Cu3 Ga1 (Fm-3m), lattice parameters set to Co3Ga values by r²SCAN => bulk modulus B0 202 GPa
Ag1 Al2 Au1 Sr1 (Imm2) by r²SCAN => bulk modulus B0 69 GPa
Sc2GaS (Cmcm) by r²SCAN => bulk modulus B0 94 GPa
Ag1 Eu2 Si3 (Fddd) by r²SCAN => bulk modulus B0 67 GPa
As1 Bi4 Ga4 In1 (R3m) by PET-OMat-S (machine-learned potential) => bulk modulus B0 35 GPa
Sn5SiAs6 (Cm) by rVV10 => bulk modulus B0 33 GPa
Mg1 Mo5 S8 (F-43m) by r²SCAN => bulk modulus B0 131 GPa
Al2 Ga1 Ti1 (I4/mmm) by r²SCAN => bulk modulus B0 115 GPa
Ge1 La6 Te5 (C2/m) by r²SCAN+rVV10 => bulk modulus B0 59 GPa
Mg1 O6 Ta2 (P42/mnm) by r²SCAN => bulk modulus B0 195 GPa; vs observed: bulk modulus 205.8 GPa (powder, high-pressure synchrotron X-ray diffraction)
As1 Cs1 F6 Rb2 (R3) by SevenNet-0 (machine-learned potential) => bulk modulus B0 25 GPa
Mg3ZnO4 (Pmn21) by r²SCAN+rVV10 => bulk modulus B0 132 GPa
Co3 Cu1 Ti4 (Pmmm) by r²SCAN => bulk modulus B0 152 GPa
Ba1 Ga4 O12 Sb2 (I4/m) by r²SCAN => bulk modulus B0 151 GPa
Au1 Sc1 Te2 (P21/c) by r²SCAN+rVV10 => bulk modulus B0 26 GPa
In3 Rh2 (P-3m1) by PBEsol => bulk modulus B0 132 GPa
Ba1 Sr2 Zn2 (C2/c) by r²SCAN => bulk modulus B0 15 GPa
Al4 Ca1 Ga2 Pd1 (P4/mmm) by r²SCAN => bulk modulus B0 86 GPa
Ag1 O24 P6 Sn4 (P-1) by r²SCAN => bulk modulus B0 67 GPa
Pt9 Rh3 Y4 (Pm-3n) by r²SCAN => bulk modulus B0 183 GPa
Cs1 Cu1 Na2 O2 (I4/mmm) by r²SCAN => bulk modulus B0 42 GPa
Hf1 O6 Si1 Zn2 (R3) by SevenNet-0 (machine-learned potential) => bulk modulus B0 224 GPa
Ge2 Mn3 Si1 Zr3 (P-62m) by r²SCAN => bulk modulus B0 124 GPa
In1 Sb1 by r²SCAN+D3 => bulk modulus B0 45 GPa; vs observed: bulk modulus 48.1 GPa (single crystal, 0 K, ultrasonic pulses)
La2 O6 Sc1 V1 (P21/c) by r²SCAN+U => bulk modulus B0 171 GPa
Bi2AuSe2 (P21/m) by r²SCAN+rVV10 => bulk modulus B0 39 GPa
Na2MgRuH6 (Fm-3m) by r²SCAN => bulk modulus B0 65 GPa
SrSc2(SeO3)4 (P-1) by r²SCAN => bulk modulus B0 46 GPa
O6 Rh1 Sb1 Sr2 (P21/c) by r²SCAN => bulk modulus B0 166 GPa
Ir4 Rh1 Sc5 (P4/mmm) by r²SCAN => bulk modulus B0 175 GPa
Rh3 Sn1 (Pm-3m) by PBEsol => bulk modulus B0 232 GPa
Cu2 Ga4 Hf3 (Cm) by r²SCAN => bulk modulus B0 137 GPa